Compound	Space group	Case	Theory	Remark	Result	experiment
Ba6PN2F3	C2/m	-	r2SCAN+rVV10	-	electrons per atom (filled shells, Ba 5p) 5.9; band centre from the valence band top (filled shells, Ba 5p) -12.58 eV; electrons per atom (filled shells, P 3p) 4.8; band centre from the valence band top (filled shells, P 3p) -0.40 eV; electrons per atom (filled shells, N 2p) 4.7; band centre from the valence band top (filled shells, N 2p) -0.40 eV	-
Ba8Ca3Nb5O24	I4/mmm	-	r2SCAN	-	electrons per atom (filled shells, Ba 5p) 5.9; band centre from the Fermi level (filled shells, Ba 5p) -10.69 eV; electrons per atom (filled shells, Nb 4d) 2.6; band centre from the Fermi level (filled shells, Nb 4d) -3.18 eV; electrons per atom (filled shells, O 2p) 5.1; band centre from the Fermi level (filled shells, O 2p) -1.69 eV	-
Ba2CrO4 (010)	P21/c	terminated by half a layer of Ba2O2 over Ba, pattern: 1 of 2 that end so, from the bulk band edges	r2SCAN+U	-	surface electron affinity 0.54 eV	-
Ti6Sn2S	P-62m	-	r2SCAN	-	states at Fermi level with spin-orbit coupling 0.75 per eV per atom	-
Ca2RhSbO6	P21/c	-	r2SCAN shifted to the HSE06 gap	-	refractive index at 589 nm (at 3° from a) 2.33; refractive index at 589 nm (nearly perpendicular to the ab plane) 2.34; refractive index at 589 nm (along b) 2.36	-
wurtzite cadmium telluride	P63mc	under uniaxial strain of +1% in the [0001] direction	PBEsol	-	lowest optical phonon at the zone centre (negative if imaginary) 27.99 cm⁻¹	-
pentaniobium trisilicide	I4/mcm	-	MACE-MPA-0 (machine-learned potential)	-	volume 16.1 Å³/atom	volume = 15.91 Å³/atom (diffraction)
Rb3Ca(AsO4)2	C2/m	-	r2SCAN	-	mean Bader basin volume (Rb) 24.8 Å³; mean Bader basin volume (Ca) 11.9 Å³; mean Bader basin volume (As) 7.8 Å³; mean Bader basin volume (O) 17.1 Å³	-
RbBaFe2Cl8	C2/m	-	r2SCAN+U+rVV10	-	volume 30.2 Å³/atom	-
AgLaCu	P4/nmm	-	HSE06	-	density of states within about 0.2 eV of the Fermi level 0.652 states/eV per atom; shear modulus (Hill average) 19.91 GPa; Young's modulus (Hill average) 53.12 GPa; elastic constant C11 71.13 GPa; elastic constant C12 37.57 GPa; elastic constant C13 45.43 GPa	-
AlInAs2 (100) [zincblende (110)] with a hexagonal BN (0001) overlayer	-	-	r2SCAN+rVV10	-	work of separation 0.263 J/m²; shortest distance across 3.41 Å; interface dipole -0.311 eV	-
Ti4Rh7Ge6	Im-3m	-	r2SCAN	-	unscreened plasma energy of free electrons 1.88 eV; lowest plasmon 19.79 eV; sunlight absorbed by an opaque piece 44 %; daylight through a 10 nm film 17 %; mean interband ε2 from 800 to 2500 nm 29	-
interface of Al0.9375Ga0.0625As0.75Sb0.25 with GaAs, coherently strained to (001)-oriented GaAs	-	-	HSE06 + SOC	-	electron barrier from the first layer into the second -0.046 eV; hole barrier from the first layer into the second -0.059 eV; calculated first layer's gap 1.408 eV; calculated second layer's gap 1.304 eV	-
Ni3Zn2Ga	P4/mmm	-	r2SCAN	-	field gradient Vzz (Zn) -0.99 ×10²¹ V/m²; field gradient's asymmetry (Zn) 0.00; quadrupole coupling size (Zn) 2.91 MHz; highest NQR line (Zn) 0.873 MHz; field gradient Vzz (Ga) -2.68 ×10²¹ V/m²; field gradient's asymmetry (Ga) 0.00	-
SrRhPtGa2	I-4m2	-	r2SCAN	-	volume 19.4 Å³/atom	-
LaNi2Ir	R-3m	-	r2SCAN	-	volume 18.3 Å³/atom	-
Hf5NbRu6	Immm	-	r2SCAN	-	states at Fermi level with spin-orbit coupling 0.35 per eV per atom; cohesive energy with spin-orbit coupling 6.85 eV/atom	-
CaY2F8	C2/m	-	r2SCAN	-	energy above hull 64 meV/atom; cohesive energy 5.93 eV/atom; density 4.42 g/cm³	-
Sr3PtAl2InGe2	Amm2	-	PET-OMAD-S (machine-learned potential)	without LO-TO splitting	highest zone-center phonon frequency 282 cm-1	-
LaYNi2Al4	Amm2	-	r2SCAN	-	volume 18.9 Å³/atom	-
RhSnPb	Pba2	2/2 superlattice	optPBE-vdW	doubtful: it includes the strain energy of another functional's geometry	formation energy -0.18 eV/atom	-
TaVO5	Pnma	holes	r2SCAN + SOC	-	highest power factor over relaxation time (300 K) 13 ×10¹⁰ W/(m K² s); highest power factor over relaxation time (600 K) 20 ×10¹⁰ W/(m K² s); highest power factor over relaxation time (900 K) 23 ×10¹⁰ W/(m K² s)	-
Ba3AgSn	P21/m	-	r2SCAN	-	mean Bader charge (Ba) 1.04 e; mean Bader charge (Ag) -0.93 e; mean Bader charge (Sn) -2.20 e	-
ordered Sn0.25Ge0.75	I-42d	-	LAK	-	density of states within about 0.2 eV of the Fermi level 0.006 states/eV per atom	-
r-BS	R-3m	holes	r2SCAN + SOC	-	Seebeck coefficient at 900 K (doping 1e+18 per cm³) 616 μV/K; Seebeck coefficient at 900 K (doping 1e+19 per cm³) 418 μV/K; Seebeck coefficient at 900 K (doping 1e+20 per cm³) 226 μV/K; Seebeck coefficient at 900 K (doping 1e+21 per cm³) 73 μV/K	-
LaY2Au3	P4/mmm	-	r2SCAN	-	interband ε2 (3 eV) 5.0; interband ε2 (5 eV) 8.0	-
SrCuAuP	P4/nmm	-	r2SCAN	-	states at the Fermi level per eV per atom of its element (Sr 4d) 0.21; states at the Fermi level per eV per atom of its element (Cu 3d) 0.30; states at the Fermi level per eV per atom of its element (Au 5d) 0.047; states at the Fermi level per eV per atom of its element (P 3p) 0.66	-
Sr3Nb2CS4	P312	-	r2SCAN	-	net magnetic moment 0.00 μB/atom	-
Cd4Te3Se	P-43m	-	HSE06	-	electronic permittivity 6.86; refractive index 2.62; birefringence 0.000; reflectance below the gap 0.200; electronic polarisability 41.7 Å³ per formula unit	-
Cu2ZnVS4	I-4	-	PET-OMat-S (machine-learned potential)	-	elastic constant C44 31.95 GPa; Poisson's ratio (Hill average) 0.361; longitudinal speed of sound in a polycrystal 5.136 km/s; transverse speed of sound in a polycrystal 2.394 km/s; elastic Debye temperature 301.8 K	-
RuIr	Pmmn	-	r2SCAN	-	field gradient Vzz (Ru) 0.17 ×10²¹ V/m²; field gradient's asymmetry (Ru) 0.29; quadrupole coupling size (Ru) 1.91 MHz; highest NQR line (Ru) 0.562 MHz	-
Ba4Mn3ScO12	R-3m	-	r2SCAN+U	-	rms displacement along one axis at 298 K (Ba) 0.083 Å; rms displacement along one axis at 298 K (Mn) 0.063 Å; rms displacement along one axis at 298 K (Sc) 0.071 Å; rms displacement along one axis at 298 K (O) 0.085 Å	-